LiHfRhSi in F-43m was studied in B1WC, where its theoretical minimum direct energy gap equals 2.870 eV.

Within HSE06 hybrid DFT, the (001) surface of Mg2SiO4 in Fddd (10.8 Å film) is found to have a theoretical minimum direct energy gap of 5.072 eV. Experimentally, bulk Mg2SiO4 (forsterite, Pnma) has a band gap of 8.7 eV (300 K, normal-incidence specular reflectance).

stannite-type Cu₂HgGeS₄ was studied in HSE06 hybrid DFT, where its theoretical minimum direct energy gap equals 1.085 eV. Measurements on Cu2HgGeS4 (high-temperature orthorhombic, Pmn21) find a band gap of 1.6 eV.

Within r²SCANh, Mg₂CdO₃ in Pmmm, orthorhombic is found to have a theoretical minimum direct energy gap of 3.150 eV.

Au2In2SeS3 in Cm was studied in HSE06 hybrid DFT, where its theoretical minimum direct energy gap equals 3.026 eV.

Cs₃As₂Cl₉ in P-3m1, trigonal was studied in DD-r²SCANH, where its theoretical minimum direct energy gap equals 4.436 eV.

Mg₂SnCdSe₄ in C2/m, monoclinic (+0.75% biaxial strain in the (010) plane) was studied in HSE06 hybrid DFT, where its theoretical minimum direct energy gap equals 2.153 eV, its energy relative to the unstrained structure equals 0.852 meV atom⁻¹ and its half-trace of the in-plane stress tensor (compression negative) equals 0.849 GPa.

Within HSE12s, ZnIn₄As₄S in R3m, rhombohedral is found to have a theoretical minimum direct energy gap of 0.589 eV and an orientationally averaged effective hole mass (harmonic average) of 0.125 mₑ.

MgAl₂GeO₆ in R3, rhombohedral (on the lattice of MgAl2SnO6) was studied in AM05, where its theoretical minimum direct energy gap equals 3.894 eV.

K₂Au₂Se₃S in Amm2, orthorhombic (on the lattice of Rb2Au2Se3S) was studied in HSE06 hybrid DFT, where its theoretical minimum direct energy gap equals 2.146 eV.

CsRbMg₂Bi₂ in P4mm, tetragonal was studied in optB88-vdW, where its theoretical minimum direct energy gap equals 0.457 eV.

Within HSE06 hybrid DFT, the (010) surface of Al5As3Sb2 in Cm (6.2 Å film) is found to have a theoretical minimum direct energy gap of 0.947 eV.

Hg2Cd5S7 in I-4m2 (on the lattice of Hg2Zn5S7) was studied in DD-r²SCANH+SOC, where its theoretical minimum direct energy gap equals 2.041 eV.

Within HISS, BeHg2Te3 in Cmc21 is found to have a theoretical minimum direct energy gap of 1.515 eV and an orientationally averaged effective hole mass (harmonic average) of 0.220 mₑ.

Cs₂CuInCl₆ in Fm-3m, cubic was studied in HSE06 hybrid DFT, where its theoretical minimum direct energy gap equals 1.524 eV.

Within HSE06 hybrid DFT, Cd₂Si₂P₃Sb in C2, monoclinic is found to have a theoretical minimum direct energy gap of 1.492 eV.

The (001) surface of RhNbO4 in P2/c (5.1 Å film) was studied in HSE06 hybrid DFT, where its theoretical minimum direct energy gap equals 2.327 eV.

Within GW (G0W0@r²SCAN), stannous bromide in Pnma, orthorhombic (+3% uniaxial strain along [001]) is found to have a theoretical minimum direct energy gap of 3.544 eV. In experiments on unstrained SnBr2 (Pnma), the band gap is 3.4 eV.

LaBiO₄ in C2/c, monoclinic (+0.5% uniaxial strain along [010]) was studied in HSE06 hybrid DFT, where its theoretical minimum direct energy gap equals 2.663 eV, its energy relative to the unstrained structure equals 0.044 meV atom⁻¹ and its uniaxial normal stress (compression negative) equals 0.538 GPa.

Within DFT-LDA, W₄Se₅Te₃ in Cm, monoclinic (+2.4% uniaxial strain along [010]) is found to have a theoretical minimum direct energy gap of 1.005 eV.

BaNb2O6 in C2/m (-2.4% uniaxial strain along [001]) was studied in HSE06 hybrid DFT, where its theoretical minimum direct energy gap equals 5.145 eV, its energy relative to the unstrained structure equals 3.797 meV atom⁻¹ and its uniaxial normal stress (compression negative) equals -3.345 GPa. In experiments on unstrained BaNb2O6 (C2221), the band gap is 3.77 eV (powder, diffuse reflectance).

Within HSE06 hybrid DFT, KNaSe₆At₂ in R3, rhombohedral is found to have a theoretical minimum direct energy gap of 1.994 eV.

Within HSE06 hybrid DFT, Cd2HgZnS4 in R3m is found to have a theoretical minimum direct energy gap of 1.623 eV.

Within r²SCAN+D3(BJ), Cd3Zn5S6Se2 in P3m1 is found to have a theoretical minimum direct energy gap of 1.305 eV.

alpha-CO in P213 (-2.4% uniaxial strain along [001]) was studied in HSE06+D3 (remark: doubtful: the cells may differ in a second way, such as a distortion that only some of them made, so their differences needn't come from the stated change), where its theoretical minimum direct energy gap equals 7.982 eV.

Within M11, InAlP₂ in R3m, rhombohedral is found to have a theoretical minimum direct energy gap of 7.027 eV. Experiment gives In0.5Al0.5P (zincblende random alloy, F-43m) a smallest direct gap of 2.6 eV (film, low-temperature optical absorption).

Within HSE06 hybrid DFT, Sc₆AlN₇ in Immm, orthorhombic (+1.6% biaxial strain in the (001) plane) is found to have a theoretical minimum direct energy gap of 1.518 eV, an energy relative to the unstrained structure of 8.782 meV atom⁻¹ and a half-trace of the in-plane stress tensor (compression negative) of 7.874 GPa.

Within r²SCAN+D3(BJ), Lu2HfZrN2O4 in C2 is found to have a theoretical minimum direct energy gap of 3.418 eV.

Within HSE06 hybrid DFT, ZrSn₂C₃ in Imm2, orthorhombic is found to have a theoretical minimum direct energy gap of 1.989 eV.

Within PBEsol+D3(BJ), a (110) slab of CaCuBi (about 9 Å thick, with Mg for the outermost Ca) (remark: doubtful: the gap is so narrow that the bands may be crossed or inverted) is found to have a theoretical minimum direct energy gap of 0.028 eV.

Within HSE06 hybrid DFT, MgSnCl₆ in P312, trigonal is found to have a theoretical minimum direct energy gap of 3.163 eV.

Within vdW-DF2, GaB₂N₂P in Fmm2, orthorhombic is found to have a theoretical minimum direct energy gap of 1.659 eV.